First-principles data

1. ScSiCN [P63mc], (11-20) surface: r²SCAN γ_surf 2.09 J m-2
2. SrRu2O8 [R-3]: r²SCAN magnetization M 0.18 μB per atom
3. rhombohedral chromium(III) sulfide [R-3], temperature: 300: HSE (remark: without scattering by spins) largest principal value of the lattice thermal conductivity tensor at 300 K (HSE06, phonon BTE) 19.06 W m⁻¹ K⁻¹, directionally averaged lattice thermal conductivity κL of the isotopically pure crystal at 300 K from the HSE06 phonon BTE 17.47 W m⁻¹ K⁻¹, lattice thermal conductivity κa at 300 K (Boltzmann transport, HSE06 hybrid functional) 19.06 W m⁻¹ K⁻¹, κL along b at 300 K (BTE, HSE06) 19.06 W m⁻¹ K⁻¹, lattice thermal conductivity along the c axis at 300 K (BTE, HSE06) 13.48 W m⁻¹ K⁻¹; vs lab value: Cr2S3 (phase not stated): thermal conductivity 2.43 W/(m K)
4. TlCuTcF6 [P312]: r²SCAN energy separation to the next valence band of the same spin 0.00 eV, energy spacing ΔE between the α- and β-spin valence-band tops 0.22 eV
5. Mg3PtIn [Pmmn]: r²SCAN computed Eg 0.00 eV
6. BaZn3Sn4O12 [Im-3], N dopant on an O site: r²SCAN with HSE06 band edges transition level ε(0/−1) measured from the VBM 2.14 eV, transition level ε(0/−1) measured down from the CBM 0.82 eV
7. N-for-Ge substitution at the Al/Ge interface, Al(001) on Ge(001), impurity sheet density 1.55×10¹⁴ cm⁻²: HSE (remark: another sort of site lies lower; an idealized interface; the same calculation in r2SCAN failed its lab check) energy difference ΔE for Ge-site substitution in bulk-like Ge, measured from the main interface site 3.06 eV, ΔE (substituting for Ge in Ge atomic layer 3, relative to the main interface site) 2.53 eV, energy of the substitutional solute in the first atomic layer on the Ge side, relative to the primary interface site 0.00 eV, E(interstitial at interface) − E(main interface site) -0.68 eV
8. AuGaSe2 [P42/m]: GW (G₀W₀@r²SCAN) computed minimum direct band gap 3.94 eV, VBM quasiparticle weight Z 0.78, QP weight at the CBM 0.80, computed SOC-corrected band gap 3.25 eV, computed minimum direct band gap with spin-orbit coupling 3.79 eV
9. C4H6O3 [P21/c]: r²SCAN+rVV10 volume per atom 8.0 A^3/atom; vs lab value: volume 8.72 Å³/atom (110 K, diffraction)
10. tetragonal scheelite BiVO4 [I41/a], +2% uniaxial strain along [001]: r²SCAN+D3(BJ) lowest ω_opt(Γ) (< 0 if imaginary) 57.58 cm-1, average high-frequency dielectric constant 6.421, directionally averaged long-wavelength refractive index 2.534, signed birefringence (nε − nω) -0.208; vs lab value: unstrained BiVO4 (phase not stated): refractive index 2.45 (single crystal, at 670 nm, mean refractive index)
11. AlB2-type YSi2 (11-20)/In4Sn3O12 (001) junction: r²SCAN+rVV10 closest atomic contact across the interface 1.68 Å, interface dipole barrier -1.12 eV
12. Zr8O3N2 [C2/m]: r²SCAN imaginary part of the interband dielectric function at 3 eV 13, imaginary part of the interband dielectric function at 5 eV 6.9